First-principles data

crystal, symmetry, case, functional, remark, result, lab value
Ta₄AuSiC₂, P-6m2, -, r²SCAN, -, a-axis length 3.202 angstrom; c-axis lattice parameter 12.86 angstrom; ρ 14.15 g cm⁻³; average nearest-neighbor distance 2.327 angstrom; shortest interatomic distance d_min 2.170 angstrom, -
CaNaAuGeS₄, C2, under biaxial strain of -4.5% in the (010) plane, HSE06, -, a-axis length 8.949 angstrom; unit-cell parameter b 7.359 angstrom; c-axis lattice parameter 6.665 angstrom; ρ 4.232 g cm⁻³; average nearest-neighbor distance 2.359 angstrom; smallest first-neighbour distance of calcium 2.921 angstrom, -
Mn₂Ga₃, P-3m1, non-spin-polarized, PBEsol, -, a-axis length 4.089 angstrom; c-axis lattice parameter 4.900 angstrom; ρ 7.466 g cm⁻³; average nearest-neighbor distance 2.405 angstrom, -
GeSi₃, Cmcm, under biaxial strain of -2.25% in the (001) plane, r²SCAN, -, a-axis length 7.591 angstrom; unit-cell parameter b 10.72 angstrom; c-axis lattice parameter 3.930 angstrom; ρ 3.257 g cm⁻³; average nearest-neighbor distance 2.326 angstrom; smallest first-neighbour distance of silicon 2.313 angstrom, -
tetradymite-type Sb₂Te₂Se, -, -, vdW-DF-cx, -, a-axis length 4.200 angstrom; c-axis lattice parameter 29.526 angstrom, "a = 4.188, c = 29.937 Å (tetradymite type)"
nickelous sulfate, Cmcm, -, PBE, -, a-axis length 5.201 angstrom; unit-cell parameter b 7.971 angstrom; c-axis lattice parameter 6.438 angstrom, "a = 5.155, b = 7.842, c = 6.338 Å (diffraction, on the paper's own axes)"
C20H20S2, P-1, at 0.5 GPa, HSE06+D3, -, a-axis length 4.509 angstrom; unit-cell parameter b 7.647 angstrom; c-axis lattice parameter 11.39 angstrom; ρ 1.399 g cm⁻³; average nearest-neighbor distance 1.175 angstrom; smallest first-neighbour distance of carbon 1.082 angstrom, -
TaAlB, Cmcm, -, r²SCAN, -, a-axis length 3.313 angstrom; unit-cell parameter b 14.57 angstrom; c-axis lattice parameter 3.093 angstrom; ρ 9.734 g cm⁻³; average nearest-neighbor distance 2.226 angstrom; shortest interatomic distance d_min 1.795 angstrom, -
ScCuGe, P-62m, -, r²SCAN, -, a-axis length 6.499 angstrom; c-axis lattice parameter 3.961 angstrom; ρ 6.228 g cm⁻³; average nearest-neighbor distance 2.600 angstrom, a = 6.518 Å (Guinier powder X-ray diffraction)
Fe₃Sn, P6₃/mmc, "Cr_Sn, 1 out of 6", PBEsol, doubtful, a-axis length 5.295 angstrom; c-axis lattice parameter 4.206 angstrom; mean dopant-site bond length (CN = 12) 2.602 angstrom; ΔV/V (per-atom volumes) -3.260 %, -
Mn₂Hg₅, P4/mbm, -, r²SCAN, -, a-axis length 9.910 angstrom; c-axis lattice parameter 3.000 angstrom; ρ 12.55 g cm⁻³; average nearest-neighbor distance 2.945 angstrom; shortest interatomic distance d_min 2.935 angstrom, "a = 9.758, c = 2.998 Å (diffraction), density = 12.85 g/cm³ (Mn2Hg5 type)"
NbMoO₅, P4/nmm, -, r²SCAN, -, a-axis length 6.999 angstrom; c-axis lattice parameter 4.003 angstrom, -
Sc₂SeS, R-3m, -, r²SCAN, -, a-axis length 3.763 angstrom; c-axis lattice parameter 18.61 angstrom; ρ 4.387 g cm⁻³; average nearest-neighbor distance 2.619 angstrom, -
SnGeO₄, Cmmm, -, HSE06, -, a-axis length 6.423 angstrom; unit-cell parameter b 6.540 angstrom; c-axis lattice parameter 3.036 angstrom; ρ 6.648 g cm⁻³; average nearest-neighbor distance 1.919 angstrom; mean nearest-neighbour (NN) distance of tin for a coordination number of 6 2.040 angstrom, -
LiGeBiTe3, P3m1, "Pb substituting for Bi, 1 in 4", r²SCAN, -, a-axis length 4.309 angstrom; c-axis lattice parameter 10.72 angstrom; mean dopant-site bond length (CN = 6) 3.196 angstrom; ΔV/V (per-atom volumes) -1.137 %, -
ScCo2, Fd-3m, -, optB86b-vdW, -, a-axis length 6.822 angstrom, a = 6.921 Å (C15 Cu2Mg type)